{"compound": "ScTiRuO6", "space_group": "P-31c", "method": "hybrid DFT (HSE06)", "theoretical electronic band gap [eV]": 2.48}
{"compound": "Ca5Sn2Bi2", "space_group": "Cmce", "method": "r2SCAN+rVV10", "E_f [eV atom⁻¹]": -0.88}
{"compound": "C2H6MnO6P2", "space_group": "P-1", "system": "at 300 kelvin", "method": "r2SCAN+rVV10", "a-axis lattice thermal conductivity [W/m·K]": 2.1, "κL along b [W/m·K]": 2.3, "phonon thermal conductivity parallel to c [W/m·K]": 1.8}
{"compound": "MnNiSi2", "space_group": "P2_1", "method": "DFT (r2SCAN)", "plasma energy ħω_p [eV]": 1.19, "root-mean-square Fermi velocity [×10⁵ m/s]": 1.99, "product of electrical resistivity ρ and carrier mean free path λ [×10⁻¹⁶ Ω m²]": 75.0, "smallest intraband plasma frequency [eV]": 0.80, "maximum Drude plasma frequency [eV]": 1.64, "product of bulk resistivity and mean free path (ρ0λ) along the optimal axis [×10⁻¹⁶ Ω m²]": 43.9}
{"compound": "MgCa4O5", "space_group": "I4/m", "method": "N12", "atomic volume [Å3/atom]": 12.6}
{"compound": "Fr2KBiH2F4", "space_group": "I4/mmm", "method": "DFT (PBEsol)", "lowest zone-center optical phonon frequency (negative if imaginary) [cm-1]": -51.39, "direction-averaged optical dielectric constant": 3.156, "n∞ (orientational average)": 1.777, "double refraction (ne − no)": 0.202}
{"compound": "AgCuZnSnTe4", "space_group": "I-4", "method": "r2SCAN+rVV10", "remark": "without LO-TO splitting", "highest-frequency Γ mode without LO–TO splitting [cm-1]": 191}
{"compound": "monoclinic HfO2", "system": "oxygen diffusion via vacancies, doubly positive", "method": "DFT (r2SCAN)", "remark": "not checked against measurements", "hopping barrier ΔE_mig (single hop, 3rd shortest distance, d = 2.65 Å) [eV]": 0.88}
{"compound": "BaNiCu2", "space_group": "R-3m", "method": "HISS", "atomic volume [Å3/atom]": 21.1}
{"compound": "CH5N7O3", "space_group": "C2/c", "method": "r2SCAN+rVV10", "me* [m₀]": 6.70}
{"compound": "Sn4SSe2Te", "space_group": "C2/m", "method": "optB88-vdW", "lowest zone-center optical phonon frequency (negative if imaginary) [cm-1]": -69.68}
{"compound": "AuGaS2", "space_group": "I-42d", "method": "hybrid DFT (HSE06)", "atomic volume [Å3/atom]": 21.3}
{"compound": "VP2S6", "space_group": "P1", "method": "r2SCAN+rVV10 and HSE06", "electronic part of the relative permittivity (εel)": 7.84, "ε0 − ε∞": 8.11, "optical index n": 2.80, "optical anisotropy Δn": 0.713, "normal-incidence reflectance below the band gap": 0.224, "electronic polarizability [Å³ per formula unit]": 31.7}
{"compound": "Er(IO3)3", "space_group": "P2_1/c", "method": "DFT (r2SCAN)", "me* [m₀]": 2.40}
{"compound": "V3MoCr2", "space_group": "P4/mmm", "method": "DFT (r2SCAN)", "450 nm reflectance [%]": 58, "550 nm reflectance [%]": 59, "633 nm reflectance [%]": 58, "650 nm reflectance [%]": 58}
{"compound": "PtSSe", "space_group": "R3m", "system": "R3m-type order, 50% pairs of dissimilar atoms", "method": "rev-vdW-DF2", "atomic volume [Å3/atom]": 20.3}
{"compound": "PtHfTeSe6", "space_group": "P3m1", "method": "r2SCAN+rVV10", "atomic volume [Å3/atom]": 24.4}
{"compound": "wolframite-type MgWO4", "system": "+1.6% isotropic strain within the (001) plane", "method": "DFT (PBEsol)", "atomic volume [Å3/atom]": 11.2, "expt.": "unstrained MgWO4 (P2/c): volume = 11.00 Å³/atom (diffraction)"}
{"compound": "Ca2Ir2GaAl", "space_group": "Ibam", "method": "DFT (r2SCAN)", "bare intraband plasma frequency ħω_p [eV]": 3.34, "smallest principal Drude plasma energy ħω_p [eV]": 1.87, "lowest plasmon energy [eV]": 13.30, "opaque-surface solar absorptance α_sol [%]": 39, "VLT (10 nm film) [%]": 26, "spectral extent of optical hyperbolicity [eV]": 0.00}
{"compound": "Sm-type Dy", "method": "DFT (r2SCAN)", "density of states at the Fermi level [per eV per atom]": 0.78}
{"compound": "YIrGa", "space_group": "Pnma", "method": "DFT (r2SCAN)", "Ir–Ga nearest-neighbor distance [Å]": 2.60, "Y–Ir nearest-neighbor distance [Å]": 2.87}
{"compound": "4H-SiC covered by a-Ba2La2O5", "method": "DFT (r2SCAN)", "remark": "a learned potential made the glass", "dielectric film density [g cm⁻³]": 5.27, "high-frequency dielectric constant of the insulator": 3.67}
{"compound": "ZrTa2Al4", "space_group": "I4/mmm", "method": "DFT (r2SCAN)", "stiffness matrix element C11 [GPa]": 253, "stiffness matrix element C12 [GPa]": 104, "stiffness matrix element C13 [GPa]": 76.5, "stiffness matrix element C33 [GPa]": 286, "stiffness matrix element C44 [GPa]": 96.8, "stiffness matrix element C66 [GPa]": 139}
{"compound": "Tl3Mg2F7", "space_group": "I4/mmm", "method": "DFT (r2SCAN)", "density-of-states mass of conduction electrons [m₀]": 2.2, "effective conduction band density of states (300 K) [per cm³]": 8.4e+19, "energy distance from the lowest conduction band to the next [eV]": 0.03, "hole effective mass [m₀]": 1.5, "DOS effective mass m*_DOS (holes) [m₀]": 4.0, "Nv at 300 K [per cm³]": 2e+20}
{"compound": "Na2CO3", "space_group": "C2/m", "system": "hole transport", "method": "r2SCAN + SOC", "thermopower S with 1e+18 carriers/cm³ at 600 K [uV/K]": 775, "thermopower S with 1e+19 carriers/cm³ at 600 K [uV/K]": 576, "thermopower S with 1e+20 carriers/cm³ at 600 K [uV/K]": 379, "thermopower S with 1e+21 carriers/cm³ at 600 K [uV/K]": 188}
{"compound": "amorphous Ge10Te28Se62 (at.%)", "method": "r2SCAN with HSE06's shift", "remark": "a learned potential made the glass", "n (λ = 1550 nm)": 3.215}
{"compound": "amorphous (Ta2O5)0.396(SiO2)0.313(Al2O3)0.097(TiO2)0.194", "method": "r2SCAN+rVV10", "remark": "a learned potential made the glass; this method failed its lab check; its conductivities tend to be low", "thermal conductivity at 100 K from Allen-Feldman theory [W/m·K]": 0.346, "thermal conductivity at 150 K from Allen-Feldman theory [W/m·K]": 0.471, "thermal conductivity at 200 K from Allen-Feldman theory [W/m·K]": 0.563, "thermal conductivity at 250 K from Allen-Feldman theory [W/m·K]": 0.633, "thermal conductivity at 400 K from Allen-Feldman theory [W/m·K]": 0.759, "thermal conductivity at 500 K from Allen-Feldman theory [W/m·K]": 0.804}
{"compound": "CaIn4Sn", "space_group": "Cmcm", "method": "DFT (r2SCAN)", "plasma energy ħω_p [eV]": 5.82, "root-mean-square Fermi velocity [×10⁵ m/s]": 8.43, "product of electrical resistivity ρ and carrier mean free path λ [×10⁻¹⁶ Ω m²]": 13.2, "smallest intraband plasma frequency [eV]": 5.23, "maximum Drude plasma frequency [eV]": 6.21, "product of bulk resistivity and mean free path (ρ0λ) along the optimal axis [×10⁻¹⁶ Ω m²]": 11.8}
{"compound": "BaAgO2", "space_group": "P4/mmm", "method": "DFT (r2SCAN)", "400–700 nm absorption cross section per volume of a sphere in water in the small-particle limit [μm²/μm³]": 25, "700–1350 nm absorption cross section per volume of a sphere in water in the small-particle limit [μm²/μm³]": 16}
{"compound": "Ti3Sn", "space_group": "Pm-3m", "system": "+0.8% isotropic strain within the (001) plane", "method": "hybrid DFT (HSE06)", "atomic volume [Å3/atom]": 17.9}
{"compound": "In0.25Ga0.75P/Zn0.8125Mg0.1875Se on Ge(110)", "method": "HSE06 + SOC", "remark": "this method failed a lab check: barrier for electrons", "conduction-band edge of Zn0.8125Mg0.1875Se above that of In0.25Ga0.75P [eV]": -0.058}
{"compound": "MnPd4Al3", "space_group": "R-3m", "method": "DFT (r2SCAN)", "average QTAIM atomic volume of Mn [Å3]": 11.0, "average QTAIM atomic volume of Pd [Å3]": 20.9, "average QTAIM atomic volume of Al [Å3]": 6.9}